compound, symmetry, system, theory, remark, result, experiment
P-4m2 Ga2AsP(112) [zincblende (110)] on Pnma GdScO3(100), -, -, r²SCAN+rVV10, -, interfacial work of separation 1.39 J m⁻²; closest atomic contact across the interface 1.92 Å; interfacial dipole shift 1.30 eV, -
Se2S, "C2, monoclinic", at 300 K, r²SCAN+rVV10, -, percentage ratio of third-order to harmonic forces under classical thermal sampling 19; percent of heat-carrying phonon scattering due to four-phonon processes 12; percentage of κ_lat carried by phonon coherences 3, -
CuFe2Cl8, "C2/m, monoclinic", -, r²SCAN+U+rVV10, -, energy above the ground-state hull 88 meV atom⁻¹; ρ_calc 2.80 g/cc, -
vanadium(II) selenide, "P63/mmc, hexagonal", +2% uniaxial strain along [0001], DFT-r2SCAN, not the ground state, mean atomic volume 19 Å³/atom, unstrained VSe (P63/mmc): volume 16.59 Å³/atom (diffraction)
AgZnF3, "R-3c, rhombohedral", CB electrons, HSE06 with spin–orbit coupling, -, Seebeck coefficient at 300 K and a carrier concentration of 1e+18 cm⁻³ -389 μV K⁻¹; Seebeck coefficient at 300 K and a carrier concentration of 1e+19 cm⁻³ -199 μV K⁻¹; Seebeck coefficient at 300 K and a carrier concentration of 1e+20 cm⁻³ -61 μV K⁻¹, -
"melt-quenched amorphous SiC (atomic ratio Si:C = 20:80, ρ = 2.629 g/cm³)", -, -, r²SCAN+rVV10, a learned potential made the glass; this method failed its lab check; its conductivities tend to be low, Allen–Feldman κ at 600 K 1.74 W/mK, -
C8H7NO3S, P21/m, -, r²SCAN+rVV10, -, elastic tensor component C44 4.3 GPa; elastic tensor component C55 3.3 GPa; elastic tensor component C66 4.6 GPa; elastic tensor component C15 1.2 GPa; elastic tensor component C25 0.1 GPa; elastic tensor component C35 1.6 GPa, -
SiGe4, "R-3m, rhombohedral", at 1.5 GPa, DFT-r2SCAN, -, mean atomic volume 22 Å³/atom, -